{"formula": "cubic NbFe₄Ni", "sg": "F4̄3m, No. 216", "xc": "r²SCAN", "energy above the convex hull [meV atom⁻¹]": 123, "cohesive energy [eV per atom]": 4.91, "electronic density of states at the Fermi level N(EF) [per eV per atom]": 0.52, "γ_band [mJ/(mol K²)]": 7.38, "ρ [g/cm³]": 8.23}
{"formula": "CrMn2As3", "sg": "P2/m", "xc": "r²SCAN", "energy above the convex hull [meV atom⁻¹]": 10, "cohesive energy [eV per atom]": 3.52, "electronic density of states at the Fermi level N(EF) [per eV per atom]": 0.40, "γ_band [mJ/(mol K²)]": 5.64, "ρ [g/cm³]": 6.16}
{"formula": "tetragonal Mg₈PdIn₂", "sg": "I4/mmm, No. 139", "xc": "r²SCAN", "energy above the convex hull [meV atom⁻¹]": 4, "cohesive energy [eV per atom]": 2.28, "electronic density of states at the Fermi level N(EF) [per eV per atom]": 0.31, "γ_band [mJ/(mol K²)]": 7.9, "ρ [g/cm³]": 3.72}
{"formula": "rhombohedral EuVF₆", "sg": "R3̄, No. 148", "xc": "r2SCAN+U", "energy above the convex hull [meV atom⁻¹]": 35, "electronic density of states at the Fermi level N(EF) [per eV per atom]": 0.61, "γ_band [mJ/(mol K²)]": 11.52, "ρ [g/cm³]": 4.26}
{"formula": "Nb4Pd3Se12", "sg": "C2/m", "xc": "r2SCAN+rVV10", "energy above the convex hull [meV atom⁻¹]": 38, "cohesive energy [eV per atom]": 4.60, "electronic density of states at the Fermi level N(EF) [per eV per atom]": 0.33, "γ_band [mJ/(mol K²)]": 14.8, "ρ [g/cm³]": 6.48}
{"formula": "monoclinic RbKCo₂Se₄", "sg": "C2, No. 5", "xc": "r2SCAN+rVV10", "energy above the convex hull [meV atom⁻¹]": 48, "cohesive energy [eV per atom]": 3.53, "electronic density of states at the Fermi level N(EF) [per eV per atom]": 0.35, "γ_band [mJ/(mol K²)]": 6.48, "ρ [g/cm³]": 4.30}
{"formula": "tetragonal CaNi₂GeSi", "sg": "I4mm, No. 107", "xc": "r²SCAN", "energy above the convex hull [meV atom⁻¹]": 14, "cohesive energy [eV per atom]": 4.59, "electronic density of states at the Fermi level N(EF) [per eV per atom]": 0.56, "γ_band [mJ/(mol K²)]": 6.65, "ρ [g/cm³]": 5.45}
{"formula": "monoclinic V₆CrFe", "sg": "C2/m, No. 12", "xc": "r²SCAN", "energy above the convex hull [meV atom⁻¹]": 42, "cohesive energy [eV per atom]": 4.53, "electronic density of states at the Fermi level N(EF) [per eV per atom]": 0.79, "γ_band [mJ/(mol K²)]": 14.96, "ρ [g/cm³]": 6.69}
{"formula": "orthorhombic Sc₃MgPt₂", "sg": "Pmc2₁, No. 26", "xc": "r²SCAN", "energy above the convex hull [meV atom⁻¹]": 17, "cohesive energy [eV per atom]": 5.18, "electronic density of states at the Fermi level N(EF) [per eV per atom]": 0.93, "γ_band [mJ/(mol K²)]": 13.20, "ρ [g/cm³]": 7.59, "formation energy E_f calculated with spin–orbit coupling (SOC) [eV per atom]": -0.978}
{"formula": "tetragonal La₂Ni₄RhSi₃", "sg": "P4̄m2, No. 115", "xc": "r²SCAN", "energy above the convex hull [meV atom⁻¹]": 126, "cohesive energy [eV per atom]": 5.24, "electronic density of states at the Fermi level N(EF) [per eV per atom]": 0.81, "γ_band [mJ/(mol K²)]": 19.2, "ρ [g/cm³]": 7.16}
{"formula": "orthorhombic AgAu₂Zn", "sg": "Immm, No. 71", "xc": "r²SCAN", "energy above the convex hull [meV atom⁻¹]": 37, "cohesive energy [eV per atom]": 2.92, "electronic density of states at the Fermi level N(EF) [per eV per atom]": 0.29, "γ_band [mJ/(mol K²)]": 2.72, "ρ [g/cm³]": 14.15, "formation energy E_f calculated with spin–orbit coupling (SOC) [eV per atom]": -0.130}
{"formula": "tetragonal Ba₅Si₂Te", "sg": "I4/mcm, No. 140", "xc": "r²SCAN", "energy above the convex hull [meV atom⁻¹]": 78, "cohesive energy [eV per atom]": 3.51, "electronic density of states at the Fermi level N(EF) [per eV per atom]": 0.64, "γ_band [mJ/(mol K²)]": 12.00, "ρ [g/cm³]": 4.66, "formation energy E_f calculated with spin–orbit coupling (SOC) [eV per atom]": -0.788}
{"formula": "tetragonal Sc₅Pd₄Al", "sg": "P4/mmm, No. 123", "xc": "r²SCAN", "energy above the convex hull [meV atom⁻¹]": 11, "cohesive energy [eV per atom]": 4.84, "electronic density of states at the Fermi level N(EF) [per eV per atom]": 0.61, "γ_band [mJ/(mol K²)]": 14.4, "ρ [g/cm³]": 6.18}
{"formula": "orthorhombic CoGa₂IrO₈", "sg": "Cmmm, No. 65", "xc": "r2SCAN+U", "energy above the convex hull [meV atom⁻¹]": 84, "electronic density of states at the Fermi level N(EF) [per eV per atom]": 0.26, "γ_band [mJ/(mol K²)]": 7.4, "ρ [g/cm³]": 7.27, "formation energy E_f calculated with spin–orbit coupling (SOC) [eV per atom]": -1.362}
{"formula": "monoclinic La₆As₅P", "sg": "C2/m, No. 12", "xc": "r2SCAN+rVV10", "energy above the convex hull [meV atom⁻¹]": 2, "cohesive energy [eV per atom]": 5.52, "electronic density of states at the Fermi level N(EF) [per eV per atom]": 0.016, "γ_band [mJ/(mol K²)]": 0.5, "ρ [g/cm³]": 5.88}
{"formula": "orthorhombic Y₄CuGe₈", "sg": "Pmm2, No. 25", "xc": "r²SCAN", "energy above the convex hull [meV atom⁻¹]": 26, "cohesive energy [eV per atom]": 4.59, "electronic density of states at the Fermi level N(EF) [per eV per atom]": 0.32, "γ_band [mJ/(mol K²)]": 9.9, "ρ [g/cm³]": 6.24}
{"formula": "monoclinic Y₃IrI₃", "sg": "P2₁/m, No. 11", "xc": "r2SCAN+rVV10", "energy above the convex hull [meV atom⁻¹]": 0.0, "cohesive energy [eV per atom]": 4.88, "electronic density of states at the Fermi level N(EF) [per eV per atom]": 0.40, "γ_band [mJ/(mol K²)]": 6.58, "ρ [g/cm³]": 6.26, "formation energy E_f calculated with spin–orbit coupling (SOC) [eV per atom]": -1.302}
{"formula": "monoclinic Ca₃Cu₇Si₄", "sg": "C2/m, No. 12", "xc": "r²SCAN", "energy above the convex hull [meV atom⁻¹]": 49, "cohesive energy [eV per atom]": 4.03, "electronic density of states at the Fermi level N(EF) [per eV per atom]": 0.29, "γ_band [mJ/(mol K²)]": 9.5, "ρ [g/cm³]": 4.89}
{"formula": "monoclinic Ag₃MoI₂Br₆", "sg": "C2/m, No. 12", "xc": "r2SCAN+U+rVV10", "energy above the convex hull [meV atom⁻¹]": 54, "electronic density of states at the Fermi level N(EF) [per eV per atom]": 0.43, "γ_band [mJ/(mol K²)]": 12.2, "ρ [g/cm³]": 5.61, "formation energy E_f calculated with spin–orbit coupling (SOC) [eV per atom]": -0.460}
{"formula": "rhombohedral PtGaO₂", "sg": "R3̄m, No. 166", "xc": "r²SCAN", "energy above the convex hull [meV atom⁻¹]": 32, "cohesive energy [eV per atom]": 4.95, "electronic density of states at the Fermi level N(EF) [per eV per atom]": 0.12, "γ_band [mJ/(mol K²)]": 1.08, "ρ [g/cm³]": 11, "formation energy E_f calculated with spin–orbit coupling (SOC) [eV per atom]": -1.393}
{"formula": "tetragonal La₄Ni₃Al₁₆", "sg": "P4/mmm, No. 123", "xc": "r²SCAN", "energy above the convex hull [meV atom⁻¹]": 114, "cohesive energy [eV per atom]": 4.22, "electronic density of states at the Fermi level N(EF) [per eV per atom]": 0.26, "γ_band [mJ/(mol K²)]": 14.3, "ρ [g/cm³]": 4.42}
{"formula": "hexagonal SrIrO₃", "sg": "P6₃/mmc, No. 194", "xc": "r²SCAN", "energy above the convex hull [meV atom⁻¹]": 109, "cohesive energy [eV per atom]": 5.22, "electronic density of states at the Fermi level N(EF) [per eV per atom]": 0.38, "γ_band [mJ/(mol K²)]": 4.45, "ρ [g/cm³]": 8.12, "formation energy E_f calculated with spin–orbit coupling (SOC) [eV per atom]": -1.754, "lab value": "SrIrO3 (C2/c): Sommerfeld coefficient = 7 mJ/(mol K²) (roughly, from the heat capacity, on a polycrystal)"}
{"formula": "cubic NbNi₄Cu", "sg": "F4̄3m, No. 216", "xc": "r²SCAN", "energy above the convex hull [meV atom⁻¹]": 21, "cohesive energy [eV per atom]": 4.99, "electronic density of states at the Fermi level N(EF) [per eV per atom]": 0.50, "γ_band [mJ/(mol K²)]": 7.14, "ρ [g/cm³]": 9.18}
{"formula": "monoclinic CaAgSnTe₃", "sg": "P2₁/m, No. 11", "xc": "r2SCAN+rVV10", "energy above the convex hull [meV atom⁻¹]": 111, "cohesive energy [eV per atom]": 3.40, "electronic density of states at the Fermi level N(EF) [per eV per atom]": 0.44, "γ_band [mJ/(mol K²)]": 6.18, "ρ [g/cm³]": 6.12, "formation energy E_f calculated with spin–orbit coupling (SOC) [eV per atom]": -0.664}
{"formula": "tetragonal Sc₃AuC", "sg": "I4/mcm, No. 140", "xc": "r²SCAN", "energy above the convex hull [meV atom⁻¹]": 0.0, "cohesive energy [eV per atom]": 5.38, "electronic density of states at the Fermi level N(EF) [per eV per atom]": 0.87, "γ_band [mJ/(mol K²)]": 10.20, "ρ [g/cm³]": 6.40, "formation energy E_f calculated with spin–orbit coupling (SOC) [eV per atom]": -0.782}
{"formula": "tetragonal Sr₂Au₄In₃Ga", "sg": "P4̄m2, No. 115", "xc": "r²SCAN", "energy above the convex hull [meV atom⁻¹]": 45, "cohesive energy [eV per atom]": 3.33, "electronic density of states at the Fermi level N(EF) [per eV per atom]": 0.43, "γ_band [mJ/(mol K²)]": 10.1, "ρ [g/cm³]": 9.43, "formation energy E_f calculated with spin–orbit coupling (SOC) [eV per atom]": -0.608}
{"formula": "orthorhombic Mo₃B₂", "sg": "Immm, No. 71", "xc": "r²SCAN", "energy above the convex hull [meV atom⁻¹]": 109, "cohesive energy [eV per atom]": 6.17, "electronic density of states at the Fermi level N(EF) [per eV per atom]": 0.48, "γ_band [mJ/(mol K²)]": 5.70, "ρ [g/cm³]": 8.88, "lab value": "Mo3B2 (tetragonal, P4/mbm): density = 9.07 g/cm³ (theoretical density from lattice)"}
{"formula": "rhombohedral Rh₃S₈", "sg": "R3̄, No. 148", "xc": "r²SCAN", "energy above the convex hull [meV atom⁻¹]": 0.0, "cohesive energy [eV per atom]": 4.12, "electronic density of states at the Fermi level N(EF) [per eV per atom]": 0.41, "γ_band [mJ/(mol K²)]": 10.6, "ρ [g/cm³]": 5.11}
{"formula": "monoclinic TiNbAu₆", "sg": "C2/m, No. 12", "xc": "r²SCAN", "energy above the convex hull [meV atom⁻¹]": 83, "cohesive energy [eV per atom]": 4.13, "electronic density of states at the Fermi level N(EF) [per eV per atom]": 0.51, "γ_band [mJ/(mol K²)]": 9.60, "ρ [g/cm³]": 15.94, "formation energy E_f calculated with spin–orbit coupling (SOC) [eV per atom]": -0.203}
{"formula": "hexagonal ZrTiSbP", "sg": "P6₃mc, No. 186", "xc": "r²SCAN", "energy above the convex hull [meV atom⁻¹]": 9, "cohesive energy [eV per atom]": 5.22, "electronic density of states at the Fermi level N(EF) [per eV per atom]": 0.28, "γ_band [mJ/(mol K²)]": 2.68, "ρ [g/cm³]": 6.17, "formation energy E_f calculated with spin–orbit coupling (SOC) [eV per atom]": -1.144}
{"formula": "SrAu2Al3", "sg": "C2/m", "xc": "r²SCAN", "energy above the convex hull [meV atom⁻¹]": 25, "cohesive energy [eV per atom]": 3.84, "electronic density of states at the Fermi level N(EF) [per eV per atom]": 0.37, "γ_band [mJ/(mol K²)]": 5.22, "ρ [g/cm³]": 7.65, "formation energy E_f calculated with spin–orbit coupling (SOC) [eV per atom]": -0.635}
{"formula": "Sc2MgCu2Au2Al", "sg": "P-4m2", "xc": "r²SCAN", "energy above the convex hull [meV atom⁻¹]": 66, "cohesive energy [eV per atom]": 4.04, "electronic density of states at the Fermi level N(EF) [per eV per atom]": 0.49, "γ_band [mJ/(mol K²)]": 9.28, "ρ [g/cm³]": 8.25, "formation energy E_f calculated with spin–orbit coupling (SOC) [eV per atom]": -0.561}